{"compound": "orthorhombic silver(I) sulfate", "method": "DFT-HSE06", "heat of formation [eV atom⁻¹]": -0.9, "experimental value": "formation enthalpy -715 kJ/mol (orthorhombic, 298 K)"}
{"compound": "HfZrC", "space_group": "P3m1", "method": "DFT-r2SCAN", "heat of formation [eV atom⁻¹]": -0.7}
{"compound": "Rh₂FeIn", "space_group": "P4/mmm, No. 123", "method": "DFT-r2SCAN", "heat of formation [eV atom⁻¹]": -0.4}
{"compound": "Ag₂CuAlSe₄", "space_group": "I4̄, No. 82", "method": "TM", "remark": "doubtful: it includes the strain energy of another functional's geometry", "heat of formation [eV atom⁻¹]": -0.2}
{"compound": "Ba2PdCuSn4", "space_group": "Amm2", "method": "DFT-r2SCAN", "heat of formation [eV atom⁻¹]": -0.6}
{"compound": "BaLaZnRuO6", "space_group": "P1", "method": "DFT-r2SCAN", "heat of formation [eV atom⁻¹]": -2.4}
{"compound": "arsenic monofluoride", "space_group": "P1̄, No. 2", "method": "r²SCAN+rVV10", "heat of formation [eV atom⁻¹]": -1.5}
{"compound": "dineodymium tritelluride", "space_group": "Pnma, No. 62", "method": "r²SCANh", "heat of formation [eV atom⁻¹]": -1.8, "experimental value": "Nd2Te3 (phase not stated): formation enthalpy -190 kcal/mol (298 K)"}
{"compound": "Ti₂RuIr₂Si₂", "space_group": "I4̄2d, No. 122", "method": "DFT-r2SCAN", "heat of formation [eV atom⁻¹]": -1.0}
{"compound": "TiAg", "space_group": "I41/amd", "method": "DFT-r2SCAN", "heat of formation [eV atom⁻¹]": 0.1, "experimental value": "TiAg (P4/nmm): formation enthalpy -3.199 kJ/mol (powder, direct synthesis calorimetry)"}
{"compound": "Y2TiN2", "space_group": "P63/mmc", "method": "DFT-r2SCAN", "heat of formation [eV atom⁻¹]": -1.3}
{"compound": "LiInGa₄Se₈", "space_group": "P4̄2m, No. 111", "method": "optB86b-vdW", "remark": "doubtful: it includes the strain energy of another functional's geometry", "heat of formation [eV atom⁻¹]": -0.6}
{"compound": "La₃RhC₄", "space_group": "C2/m, No. 12", "method": "DFT-r2SCAN", "heat of formation [eV atom⁻¹]": -0.4}
{"compound": "Zr3NbAl2", "space_group": "P-3m1", "method": "DFT-r2SCAN", "heat of formation [eV atom⁻¹]": -0.4}
{"compound": "Pd₂Pt₉Sb", "space_group": "P4/mmm, No. 123", "method": "DFT-r2SCAN", "heat of formation [eV atom⁻¹]": -0.1}
{"compound": "Y₈SiP₃Te₄", "space_group": "R3̄m, No. 166", "method": "r²SCAN+rVV10", "heat of formation [eV atom⁻¹]": -1.7}